Ac₃Si₂S₈I (C2/c), Zr-for-Ac substitution (Zr_{Ac}), at (0.2, 0.38, 0.68), Wyckoff 8f, defect E_form minimized over allowed chemical potentials; r2SCAN+rVV10 with HSE06 band edges; defect formation energy ΔHD,q (q = +1, EF = EV): -0.33 eV; defect formation energy ΔHD,q (q = 0, EF = EV): 1.73 eV; defect formation energy ΔHD,q (q = -1, EF = EV): 4.88 eV; defect formation energy ΔHD,q (q = -2, EF = EV): 9.08 eV; defect formation energy ΔHD,q (q = -3, EF = EV): 13.24 eV
VSn₂ (P6₂22); r2SCAN; atomic volume: 20 Å³/atom; vs measured: VSn2 (Fddd): volume 20.24 Å³/atom (diffraction)
Zr₆CoP₂ (P6̄2m); r2SCAN; ωp: 3.15 eV; rms Fermi velocity ⟨v_F²⟩^(1/2): 2.76 ×10⁵ m/s; bulk resistivity × electron mean free path: 14.6 ×10⁻¹⁶ Ω m²; ħω_p,min: 2.25 eV; largest intraband plasma frequency: 4.42 eV; ρλ product along the best axis: 7.94 ×10⁻¹⁶ Ω m²
Li₃YSe₃ (R3̄); r2SCAN; enthalpy of formation: -1.7 eV atom⁻¹
TlNi(CO₃)₂ (R3̄); r2SCAN+U; electron density-of-states effective mass: 4.5 mₑ; conduction-band effective DOS at room temperature: 2.4e+20 cm^-3; energy separation to the next conduction band of the same spin: 2.67 eV; hole effective mass: 6.3 mₑ; hole DOS effective mass: 6.6 mₑ; effective density of states in the valence band at room temperature: 4.2e+20 cm^-3
amorphous C64Si19B17 at 2.982 g/cm³; r2SCAN+rVV10 (remark: a learned potential made the glass); Young's modulus: 372.424 GPa; average nearest-neighbor bond length: 1.705 Å; ΔE_form: 0.464 eV atom⁻¹; p: 10.136 GPa
Sr4Al6MoO16 (I-4m2); r2SCAN; ∂Eg/∂p: -5.1 meV/GPa; calculated V(dE_g/dV): 0.48 eV; calculated direct-gap volume deformation potential aV: 0.48 eV; modulus of hydrostatic compression: 93.7 GPa
Ge₃C (R3m); r2SCAN; free-carrier plasma energy averaged over all directions: 1.898 eV; intraband plasma energy for polarisation parallel to the basal plane: 2.225 eV; direction-averaged ρλ: 73.13 10⁻¹⁶ Ω m²; in-plane ρ0 × λ (⊥ c): 55.96 10⁻¹⁶ Ω m²; ρλ product along [001]: 189.4 10⁻¹⁶ Ω m²
CaZnOS (P63mc); HSE06; calculated min. direct gap: 4.04 eV; calculated SOC-corrected band gap: 4.02 eV; vs measured: optical gap 4.5 eV (the peak of the host exciton's band, not its onset, at 10 K, by luminescence excitation spectroscopy, on a powder), band gap 3.7 eV (experimental value quoted from Sambrook et al. 2007)
hexagonal Ce₂O₃; r2SCANh (remark: in its own antiferromagnetic order); total magnetic moment per atom: 0.0 Bohr magnetons per atom
C₁₀H₈I₃InO₂ (P1̄); r2SCAN+rVV10; average Bader charge of In: 1.22 e; average Bader charge of H: 0.10 e; average Bader charge of C: 0.18 e; average Bader charge of O: -1.17 e; average Bader charge of I: -0.50 e
La₂Pd₆AlB (R3̄m); r2SCAN; ωp: 2.89 eV; rms Fermi velocity ⟨v_F²⟩^(1/2): 4.10 ×10⁵ m/s; bulk resistivity × electron mean free path: 26.7 ×10⁻¹⁶ Ω m²; ħω_p,min: 2.73 eV; largest intraband plasma frequency: 3.18 eV; ρλ product along the best axis: 21.7 ×10⁻¹⁶ Ω m²
FeB-type MnB (Pnma), T/K = 600; r2SCAN; cubic anharmonicity of the forces at classical thermal amplitudes as a percentage of the harmonic term: 18; % of heat-carrying phonon scattering from 4ph processes: 4; percent of lattice heat conduction due to interband phonon tunneling: 1
Ba₃SrC₆ (P2₁); r2SCAN+rVV10; modulus of rigidity (G): 17 GPa; Young's modulus: 45 GPa
film of orthorhombic Cu₃Sn(100) on B2 TbMg(111); r2SCAN+rVV10; ideal work of separation (W_sep): 2.27 J/m^2; shortest interatomic distance across the interface: 2.66 Å; contact potential difference: 1.96 eV
NdZnIn₃ (I4mm); PBEsol; total magnetic moment per atom: 0.7 Bohr magnetons per atom
Al₂In₂PAsSb₂ (Cm); HSE06; enthalpy of formation: -0.3 eV atom⁻¹
Ti6BeSb2 (P-62m); r2SCAN; shortest Ti–Be bond length: 2.41 Å; shortest Ti–Sb bond length: 2.81 Å
Cs₂AgAlCl₆ (Fm3̄m); r2SCAN (remark: without LO-TO splitting); top zone-centre optical mode: 308 cm-1
Cu3TaSeS3 (R3m), (21-31) surface; r2SCAN (remark: may be polar); surface energy: 0.7 J/m^2
tin(100)/zinc oxide (101̄0) interface; r2SCAN+rVV10; film–substrate separation: 2.24 Å
Ba₆AgSe₂I₃ (C2/m); r2SCAN+rVV10; partial DOS of Ag 4d states at EF per eV and Ag atom: 0.038; partial DOS of Ba 5d states at EF per eV and Ba atom: 0.51; partial DOS of Se 4p states at EF per eV and Se atom: 0.031; partial DOS of I 5p states at EF per eV and I atom: 0.018
Cd₃Hg₂Se₅ (I4̄m2), +2% uniaxial deformation along [100], cell otherwise fixed; Stillinger-Weber (force field) (remark: without LO-TO splitting); top zone-centre optical mode: 251 cm-1
infinite-layer LaNiO₂, biaxially strained by -1% in the (100) plane; SevenNet-0 (machine-learned potential) (remark: without LO-TO splitting); top zone-centre optical mode: 454 cm-1